Simulation summary

Experimentally, W2Co21B6 (Fm-3m) has a volume of 9.97 Å³/atom (diffraction). Within DFT (r2SCAN), W<sub>2</sub>Co<sub>21</sub>B<sub>6</sub> in No. 225 is found to have a V/N of 9.7 Å^3/atom.

GaCrMoO<sub>6</sub> in No. 102 was studied in r2SCAN+U, where its 1D u<sub>rms</sub>(Ga) at 0 K equals 0.037 Å, its 1D u<sub>rms</sub>(Cr) at 0 K equals 0.036 Å, its 1D u<sub>rms</sub>(Mo) at 0 K equals 0.031 Å and its 1D u<sub>rms</sub>(O) at 0 K equals 0.052 Å.

Cs<sub>2</sub>PbZr<sub>3</sub>O<sub>8</sub> in No. 160 was studied in r2SCAN shifted to the HSE06 gap, where its refractive index in the long-wavelength limit equals 1.94, its optical dielectric constant equals 3.77, its refractive index n (λ = 589 nm) equals 1.99, its optical birefringence (λ → ∞) equals 0.121, its birefringence (λ = 589 nm) equals 0.131 and its Abbe no. equals 28.

BaMn<sub>2</sub>O(PO<sub>4</sub>)<sub>2</sub> in No. 5 was studied in r2SCAN+U, where its modulus of rigidity (G) equals 30.9 GPa, its Young's modulus equals 80.1 GPa, its ν equals 0.30, its calculated density equals 4.03 g/cm3, its inverse volume compressibility equals 56.0 GPa and its universal anisotropy equals 1.9.

the Dy<sub>2</sub>Cu(SO<sub>4</sub>)<sub>2</sub>(TeO<sub>3</sub>)<sub>2</sub>(010) surface in No. 2 (O termination above O and Te) was studied in DFT (r2SCAN) (remark: 4f moments left out), where its on-site magnetic moment μ of the outermost Cu atoms equals 0.69 Bohr magnetons.

Within DFT (r2SCAN), VFe4Zn in F-43m is found to have a smallest iron–iron separation d<sub>min</sub> of 2.36 Å, a minimum Fe–Zn interatomic distance of 2.79 Å and a minimum V–Fe interatomic distance of 2.79 Å.

Sn on Nb's site in Ba6SnNb4O18 in R-3m (site 6c at 0 0 0.28) was studied in r2SCAN with HSE06 band edges, where its emission linewidth at room temperature for electron capture by the 0 charge state equals 0.67 eV.

Within r2SCAN+rVV10, SrPt<sub>3</sub>Bi<sub>3</sub> in No. 176 is found to have a Pt 5d PDOS per atom integrated over occupied states of 9.2, a Pt 5d-band center vs. E<sub>F</sub> (occupied states) of -3.12 eV, a Bi 6s PDOS per atom integrated over occupied states of 1.9, a Bi 6s-band center vs. E<sub>F</sub> (occupied states) of -11.03 eV, a Bi 6p PDOS per atom integrated over occupied states of 3.2 and a Bi 6p-band center vs. E<sub>F</sub> (occupied states) of -3.33 eV.

cubic SrZrO<sub>3</sub>(100)/Sr<sub>2</sub>ZnN<sub>2</sub>(001) was studied in r2SCAN+rVV10, where its interfacial work of separation equals 1.42 J m⁻², its minimum atom–atom distance between film and substrate equals 2.31 Å and its interface dipole equals 2.56 eV.

Experimentally, unstrained AlN (P63mc) has a volume of 10.43 Å³/atom (diffraction). Within DFT (r2SCAN), AlN in F-43m (+3% uniaxial strain along [001]) is found to have a V/N of 10.5 Å^3/atom.

Within r2SCAN with HSE06 band edges, kesterite CZTSe is found to have a p-type pinning energy E<sub>pin</sub>(p) − E<sub>VBM</sub> of 0.12 eV and an n-type pinning energy below the conduction band minimum of 0.17 eV.

Within DFT (r2SCAN), scandium substituting for yttrium (ScY) (site 1 of 3) in Y<sub>5</sub>Ag in No. 123 (on 1 of 20 sublattice sites) is found to have an energy of substitution of 0.12 eV.

A vacancy on the hydrogen sublattice (VH) in CaH<sub>2</sub>P<sub>2</sub>O<sub>7</sub> (calcium acid pyrophosphate) in No. 15 was studied in r2SCAN with HSE06 band edges (remark: further charges may be stable), where its emission linewidth at room temperature for electron capture by the 0 charge state equals 0.92 eV.

Sc<sub>2</sub>OsZn in No. 123 was studied in DFT (r2SCAN), where its mean Bader basin volume V<sub>Bader</sub> of Sc equals 10.7 Å^3, its mean Bader basin volume V<sub>Bader</sub> of Os equals 26.1 Å^3 and its mean Bader basin volume V<sub>Bader</sub> of Zn equals 22.7 Å^3.

Within r2SCAN with HSE06 band edges, aluminum substituting for zinc (AlZn) in MgZn<sub>2</sub>N<sub>2</sub> in No. 164 (reservoirs: phases into which the host would decompose) is found to have a formation energy at the VBM for charge state 0 of 0.81 eV.

Within PET-OMAD-S (machine-learned potential), indium substituting for silver (InAg) in AgCuSn in No. 216 (on 1 of 8 sublattice sites) is found to have an energy of substitution of -0.43 eV.

V<sub>6</sub>MnFe in No. 123 was studied in DFT (r2SCAN), where its lightness in the CIE L*a*b* color space equals 83, its color coordinate a* equals -3, its CIE b* equals 3 and its metric chroma C*<sub>ab</sub> equals 5.

BaMg<sub>2</sub>InGa in No. 107 was studied in DFT (r2SCAN), where its interband contribution to ε<sub>2</sub> at 0.5 eV equals 27, its interband contribution to ε<sub>2</sub> at 0.75 eV equals 17, its interband contribution to ε<sub>2</sub> at 1 eV equals 16, its interband contribution to ε<sub>2</sub> at 1.25 eV equals 17, its interband contribution to ε<sub>2</sub> at 1.5 eV equals 18 and its interband contribution to ε<sub>2</sub> at 2 eV equals 19.

Within DFT (r2SCAN), V<sub>11</sub>Ni in No. 71 (remark: doubtful: the average over energy may be far from the value at the Fermi level itself, and can even change the other way) is found to have a density of states N(E) averaged over approximately E<sub>F</sub> ± 0.4 eV of 1.181 states/eV per atom.

Pt(NO<sub>3</sub>)<sub>2</sub> (platinum(II) nitrate) in No. 14 was studied in r2SCAN+rVV10, where its 1D u<sub>rms</sub>(Pt) at 298 K equals 0.093 Å, its 1D u<sub>rms</sub>(N) at 298 K equals 0.103 Å and its 1D u<sub>rms</sub>(O) at 298 K equals 0.122 Å.

NiB2SiO6 in R-3 was studied in TPSS, where its net spin moment equals 0.20 μ_B/atom.

Within GFN1-xTB (tight binding), TaRu<sub>8</sub> in No. 139 (-0.5% strain applied along the [001] axis) is found to have a strain energy of 0.154 meV/atom and a σ (uniaxial, tension positive) of -1.408 GPa.

Within r2SCAN+rVV10 with HSE06 band edges, an Ir(001)/ScN(001) (rock salt type) stack is found to have an n-SBH of 0.06 eV.

BaAg<sub>5</sub>Sn<sub>2</sub> in No. 71 was studied in DFT (r2SCAN), where its Sn 5p PDOS per atom integrated over occupied states equals 3.4 and its Sn 5p-band center vs. E<sub>F</sub> (occupied states) equals -2.40 eV.

Within r2SCAN+rVV10, KLaGeSe<sub>4</sub> in No. 4 is found to have a mean Bader charge on potassium atoms of 0.84 e, a mean Bader charge on lanthanum atoms of 1.87 e, a mean Bader charge on germanium atoms of 1.00 e and a mean Bader charge on selenium atoms of -0.93 e.

Within DFT (r2SCAN), La<sub>2</sub>Pt<sub>3</sub>InGe<sub>4</sub> in No. 115 (remark: metallic, and in good metals electrons carry most of the heat) is found to have a longitudinal sound velocity of 4.01 km/s, an average elastic wave velocity v<sub>m</sub> of 2.15 km/s, a Debye temperature of 235 K and a glass limit of κ<sub>lat</sub> of 0.59 W/(m·K).

a LiCl(100)/CsS(101) heterostructure, fit 2 was studied in r2SCAN+rVV10 with HSE06 band edges, where its valence band discontinuity ΔE<sub>v</sub> (positive if higher in the film) equals -4.05 eV and its conduction band discontinuity ΔE<sub>c</sub> (positive if higher in the film) equals 1.14 eV.

Within r2SCAN with HSE06 band edges, Al on Zr's site in Ba3Zr2O7 in I4/mmm (in the growth that favours it most) (remark: further charges may be stable) is found to have a formation energy ΔE<sub>f</sub> with the Fermi level at the center of the bandgap of 0.25 eV.

C6H18AlCl3N2 in Pnma (-1% [100] uniaxial strain) was studied in r2SCAN+D4 (remark: doubtful), where its orientationally averaged effective hole mass (harmonic average) equals 3.092 m_e.

Within r2SCAN+rVV10, Sn7H in P-3m1 is found to have a calculated density of 5.46 g/cm3, a formation energy ΔE<sub>cp</sub> relative to the most competing phases of 56 meV/atom and a cohesive energy of 3.27 eV/atom.

the orthorhombic bismuth metasilicate(310) surface in No. 36 was studied in DFT (r2SCAN), where its specific surface energy equals 0.68 J m⁻².

Within r2SCAN+U, K<sub>2</sub>NiCl<sub>3</sub>F in No. 71 is found to have a V/N of 22.4 Å^3/atom.